{"compound": "CoGe", "space_group": "No. 62", "method": "DFT-r2SCAN", "centroid of the phonon DOS [cm-1]": 208, "Debye temperature θD from the average phonon frequency [K]": 399, "width of the widest forbidden frequency range between phonon bands [cm-1]": 0, "E_ZPE [meV atom⁻¹]": 38.7, "specific heat capacity at constant volume cV (T = 298 K) [J g⁻¹ K⁻¹]": 0.347, "measured": "CoGe (P213): Debye temperature = 403 K (calorimetric, T^3 term of the low-temperature heat capacity)"}
{"compound": "Sr3Zn4Ga2", "space_group": "No. 12", "method": "DFT-r2SCAN", "single-crystal elastic constant C44 [GPa]": 30.2, "single-crystal elastic constant C55 [GPa]": 16.2, "single-crystal elastic constant C66 [GPa]": 27.6, "single-crystal elastic constant C15 [GPa]": -13.1, "single-crystal elastic constant C25 [GPa]": 5.3, "single-crystal elastic constant C35 [GPa]": -13.3}